First-principles data

orthorhombic AuCuZn₂ (space group Pmmn) ((001) plane strained biaxially by -1.6%) was studied in DFT-PBEsol, where its volume equals 13.8 Å³ per atom. As measured, unstrained AuCuZn2 (Fm-3m) has a volume of 14.26 Å³/atom (diffraction).